## Co in R-3m, No. 166
r²SCAN results
cell volume per atom: 10.7 Å3/atom
expt.: Co (Fm-3m): volume 11.13 Å³/atom (291 K, diffraction)

## La2 Pt2 Zn1 in C2/m, No. 12
PET-OMat-S (machine-learned potential) results
maximum phonon frequency at Γ (simulation cell): 161.1 cm^-1

## oxygen interstitial at the TiN(111)/Si(111) interface, 1.95×10¹⁴ per cm²
HSE06 results
remark: another sort of site lies lower; the contact is strongly strained; a lone dopant may differ; an idealized interface; the same calculation in r2SCAN failed its lab check
ΔE (main interface site → interstitial site in Si interior): 1.10 eV
relative energy of the interface interstitial (main interface site as zero): 0.00 eV
substitutional site energy on the Si site at the interface, relative to the main interface site: 0.01 eV
E_rel of an interstitial in the TiN interior vs. the main interface site: 6.74 eV

## Hf1 Ti2 Zr5 in Immm, No. 71
r²SCAN results
calculated VBM–CBM gap: 0.00 eV

## ZrTiFe in Imma
r²SCAN results
electric field gradient Vzz at Zr: 2.50 ×10²¹ V/m²
quadrupole asymmetry parameter for zirconium: 0.31
unsigned quadrupole coupling constant (QCC) of Zr: 10.6 MHz
highest-frequency Zr NQR line: 3.13 MHz
electric field gradient Vzz at Ti: -1.94 ×10²¹ V/m²
quadrupole asymmetry parameter for titanium: 0.67

## Ba3 Ca1 La2 N4 in Pm, No. 6
vdW-DF-cx results
remark: doubtful: it includes the strain energy of another functional's geometry
ΔEf: -1.16 eV per atom

## Ca3 K1 O6 Rh1 in R-3c, No. 167
r²SCAN results
electric field gradient Vzz at K: -7.05 ×10²¹ V/m²
quadrupole asymmetry parameter for potassium: 0.00
unsigned quadrupole coupling constant (QCC) of K: 10.3 MHz
highest-frequency K NQR line: 5.14 MHz
electric field gradient Vzz at Ca: -4.18 ×10²¹ V/m²
quadrupole asymmetry parameter for calcium: 0.67

## Au2 Ga1 In1 O6 in C2/c, No. 15, at 300 K
r²SCAN results
a-axis phonon thermal conductivity κph: 4.5 W m⁻¹ K⁻¹
b-axis lattice thermal conductivity: 4.2 W m⁻¹ K⁻¹
c-axis lattice thermal conductivity: 2.3 W m⁻¹ K⁻¹

## Ga1 I4 Li1 in I-4, No. 82, neutral missing Li atom (v(Li)), 48-atom cell
HSE06 results
calculated largest gap near EF: 3.341 eV
net μ_spin per cell: 1 μB
largest local spin magnetic moment μ_spin: 0.114 μB

## Cd4 S3 Se2 Zn1 in R3m, No. 160
PET-OMAD-S (machine-learned potential) results
lowest zone-center optical phonon frequency (negative if imaginary): 25.72 cm^-1

## ZnSeO4 in Cmcm
r²SCAN results
static dielectric constant: 10.1

## C2 Pt1 Ti4 in Cmcm, No. 63
r²SCAN results
dip position in the reflection spectrum: 570 nm
reflectance at the dip: 44 %